DFT results

Ag2HgSiTeS3 in Cm by r²SCAN+SOC (remark: The undoped crystal's own electrons and holes change the coefficient by 10 μV/K or more up to 10¹⁸ per cm³ at 600 K and up to 10¹⁹ at 900 K, and the second set's often at heavier doping and lower temperature too. Those values, of which some even have their sign reversed, hang on the gap, and on giving electrons and holes the same relaxation time. r2SCAN usually makes a gap too narrow. HSE06 gives these bands a gap of 1.09 eV) => Seebeck coefficient α (undoped, direction of maximum σ, T = 300 K) -230 uV/K, Seebeck coefficient α (undoped, direction of maximum σ, T = 600 K) -90 uV/K, Seebeck coefficient α (undoped, direction of maximum σ, T = 900 K) -63 uV/K, S (undoped, second-best conducting axis, 300 K) -821 uV/K, S (undoped, second-best conducting axis, 600 K) -440 uV/K, S (undoped, second-best conducting axis, 900 K) -330 uV/K
Fe6 Ga1 In7 O21 in P6₃/m by LDA+U => spin-spiral rotation angle per unit length (generalized Bloch theorem) 272 ° per nm
Co4 Ga1 Ni3 in P4/mmm by PET-OMat-S (machine-learned potential) => volume 11.2 Å3/atom
CsCl-type TiCo by DFT-r2SCAN (remark: metallic, and in good metals electrons carry most of the heat) => bulk modulus divided by modulus of rigidity 1.79, longitudinal speed of sound 6.49 km s⁻¹, transverse acoustic velocity 3.68 km s⁻¹, Debye velocity 4.09 km s⁻¹, Debye temperature 513 K, κ_L,min 1.4 W m-1 K-1; vs measured: Debye temperature = 400 K (from elastic constants, quoted from Siethoff)
Ba3 S5 Ti1 in I4/mcm, holes by HSE06+SOC => maximum PF/τ at 300 K with a Seebeck coefficient of at least 100 μV/K in magnitude 6.2 ×10¹⁰ W/(m K² s)
K6ICl5 in C2/m by r²SCAN+rVV10 => electron density-of-states effective mass 0.43 m0, effective conduction band density of states (300 K) 7e+18 cm⁻³, splitting between the lowest and second-lowest conduction bands 1.84 eV, effective mass of a hole (m*_h) 10 m0, m_h* (DOS) 7.7 m0, effective density of states at the valence band edge at 300 K 5.3e+20 cm⁻³
Sc3NiRh in P21/m by DFT-r2SCAN => plasma energy 2.47 eV, root-mean-square Fermi velocity 2.68 ×10⁵ m/s, product of electrical resistivity ρ and carrier mean free path λ 23.0 ×10⁻¹⁶ Ω m², minimum plasma energy ħω_p 1.75 eV, ω_p,max 3.23 eV, ρλ along the most favorable axis 14.0 ×10⁻¹⁶ Ω m²
NbMoSeTe3 in P3m1, +1.5% biaxial strain in the (0001) plane by optB86b-vdW (remark: doubtful: a missing or small moment may come from starting with too little spin, or none) => net magnetization 0.01 Bohr magnetons per atom
C₅H₃AgO₃ in P2₁/c by r²SCAN+rVV10 => bulk modulus divided by modulus of rigidity 2.74, longitudinal speed of sound 3.30 km s⁻¹, transverse acoustic velocity 1.63 km s⁻¹, Debye velocity 1.83 km s⁻¹, Debye temperature 251 K, κ_L,min 0.77 W m-1 K-1
O9 Ra3 Y4 in R32 by DD-RSH-CAM with spin-orbit coupling => offset of the lowest direct gap above the band gap calculated with DD-RSH-CAM 0.05 eV
GeH₃Cl (chlorogermane) in Cmc2₁, pressurized to 6 GPa by HSE06+D3 => minimum optical phonon frequency ω_min at the Γ point (imaginary modes negative) 68.15 cm^-1
Cr1 Mo1 Ta6 in I4/mmm by DFT-r2SCAN => g(E_F) 0.98 per eV per atom
Hf2 Rh1 Si2 in P4/mbm by DFT-r2SCAN => Hf 5d PDOS at E_F (states/eV/Hf atom) 0.63, Rh 4d PDOS at E_F (states/eV/Rh atom) 0.55, Si 3p PDOS at E_F (states/eV/Si atom) 0.11
Ag3Al in Cmmm, on the lattice of Zn3Al by DFT-r2SCAN => computed energy band gap 0.00 eV
Cr1 Ta2 V2 W1 in P4mm by DFT (LDA) (remark: doubtful: it includes the strain energy of another functional's geometry) => ΔE_mix vs. P4/mmm Ta₄WCr and P4/mmm V₄WCr 23.41 meV atom⁻¹
Ba2 C3 Ca1 Y2 in P6₃/mmc by DFT-r2SCAN => density ρ 4.00 g/cm^3, energy relative to competing phases 244 meV atom⁻¹, E_coh 4.71 eV atom⁻¹, DOS at the Fermi level 0.33 per eV per atom
antifluorite Li2Se in Fm-3m by r²SCAN0 => E_f -1.50 eV atom⁻¹; vs measured: formation enthalpy = -419.2 kJ/mol (298.15 K)
Mo1 O8 Tl1 W2 in P3̄m1 by r²SCAN+U => net magnetization 0.00 Bohr magnetons per atom
Al1 C3 Hf4 in P6₃/mmc by DFT-r2SCAN => phonon free energy at 50 K 59 meV atom⁻¹, phonon free energy at 100 K 57 meV atom⁻¹, phonon free energy at 200 K 45 meV atom⁻¹, phonon free energy at 298 K 26 meV atom⁻¹, phonon free energy at 600 K -73 meV atom⁻¹, phonon free energy at 1000 K -259 meV atom⁻¹
As1 La1 O2 Ti1 in Cmcm, negative charge carriers (e⁻) by HSE06+SOC => thermopower at 900 K for a doping level of 1e+18 cm⁻³ -9 uV/K, thermopower at 900 K for a doping level of 1e+19 cm⁻³ -37 uV/K, thermopower at 900 K for a doping level of 1e+20 cm⁻³ -141 uV/K, thermopower at 900 K for a doping level of 1e+21 cm⁻³ -59 uV/K
Hg1 Mn1 S2 in R3̄m by DFT-r2SCAN (remark: has imaginary modes) => maximum imaginary frequency in the phonon spectrum (given as negative) -17 cm^-1
Zr6MnS2 in P-62m by DFT-r2SCAN => average atomic basin volume of zirconium from Bader analysis 17.4 Å³, average atomic basin volume of manganese from Bader analysis 20.1 Å³, average atomic basin volume of sulfur from Bader analysis 21.7 Å³
La4ZnSe3 in I4/mmm by r²SCAN+rVV10 => plasma energy 2.23 eV, root-mean-square Fermi velocity 3.44 ×10⁵ m/s, product of electrical resistivity ρ and carrier mean free path λ 36.6 ×10⁻¹⁶ Ω m², minimum plasma energy ħω_p 2.08 eV, ω_p,max 2.50 eV, ρλ along the most favorable axis 26.9 ×10⁻¹⁶ Ω m²
La(001) in contact with TiC(001) by r²SCAN+rVV10 => work of interfacial separation per unit area 2.22 J m⁻², min(W_sep, 2γ_metal) 1.68 J m⁻², contact angle 0 degrees, equilibrium interface separation d_eq 2.42 Å
Al1 Ba1 Ga1 Se4 in P4/nbm by r²SCAN+rVV10 => electron effective mass m* 0.34 m0
Ba2 O5 Tl1 Y1 in Cmc2₁ by DFT-r2SCAN => n(Y 4d) per atom summed over filled states 1.3, DOS-weighted average of E − E_VBM over occupied Y 4d states -1.68 eV, n(O 2p) per atom summed over filled states 5.1, DOS-weighted average of E − E_VBM over occupied O 2p states -1.26 eV
Au2 Pd1 Ti2 in C2/m by DFT-r2SCAN => worst-axis resistivity scaling figure of merit ρ_0 × λ 35.3 ×10⁻¹⁶ Ω m²
Zr3Co8Pt in R3m by DFT-r2SCAN => size of the spin moment per zirconium atom with spin-orbit interaction included 0.35 μ_B, total spin mag. moment incl. SO coupling 10.35 μB per formula unit
B6 Fe2 Gd5 in R3̄m by DFT-PBEsol => electronic mean free path λ at T = 300 K weighted by contribution to the current 4.4 nm, spin polarisation of the current towards the majority spin 13 %
Se6 Sr5 Y1 in C2/m by r²SCAN+rVV10 => zz component of the Y electric-field-gradient tensor in its principal axis system 0.11 ×10²¹ V/m², Y-site field-gradient asymmetry parameter 0.56
ordered MgTe₀.₅S₀.₅ in P4̄m2 by DFT-r2SCAN => frequency of the highest optical mode at Γ in the computed cell 321.4 cm^-1, ΔE_mix vs. F4̄3m MgTe and F4̄3m MgS 54.12 meV atom⁻¹
Ga1 Se2 Y3 in C2/m by DFT-r2SCAN => N(E) within ~0.4 eV of E_F 0.244 states/eV per atom